DFT results

| Formula | Space group | System | Method | Result | measured |
|---|---|---|---|---|---|
| zircon (ZrSiO₄) | - | - | HSE06+D3 | lattice parameter along the a axis 6.572 Å; unit cell dimension c 5.946 Å | a = 6.633, c = 5.986 Å (diffraction) |
| triiron tetraselenide | C2/m, No. 12 | -2% uniaxial strain along [100] | DFT (PBEsol) | lattice parameter along the a axis 11.55 Å; unit-cell parameter b 3.467 Å; unit cell dimension c 5.906 Å; density 7.640 g/cc; mean nearest-neighbor separation 2.336 Å; shortest Fe nearest-neighbour distance 2.308 Å | Fe3Se4 (C2/m): b = 3.54 Å (diffraction, on the paper's own axes); unstrained Fe3Se4 (monoclinic, pseudo NiAs type, C2/m): density = 6.52 g/cm³ (powder, 293 K, X-ray density from cell, neutron diffraction) |
| Li9BiSb2 | Immm | +1.5% biaxial strain in the (001) plane | hybrid DFT (HSE06) | lattice parameter along the a axis 4.718 Å; unit-cell parameter b 6.651 Å; unit cell dimension c 13.90 Å; density 3.921 g/cc; mean nearest-neighbor separation 2.839 Å; shortest Li nearest-neighbour distance 2.828 Å | - |
| B2 LaMg | - | - | r2SCAN+rVV10 | lattice parameter along the a axis 3.962 Å | a = 3.965 Å (CsCl type, 298 K) |
| CaPt4Au8 | C2/m | - | DFT (r2SCAN) | lattice parameter along the a axis 10.81 Å; unit-cell parameter b 9.234 Å; unit cell dimension c 5.616 Å | - |
| ordered In₀.₂Al₀.₈Sb₀.₂As₀.₈ | R3m, No. 160 | +1% biaxial strain in the (11-20) plane | hybrid DFT (HSE06) | lattice parameter along the a axis 4.170 Å; unit cell dimension c 51.39 Å; density 4.180 g/cc; mean nearest-neighbor separation 2.508 Å; shortest Sb nearest-neighbour distance 2.605 Å; largest Sb–ligand distance in the first coordination shell 2.680 Å | - |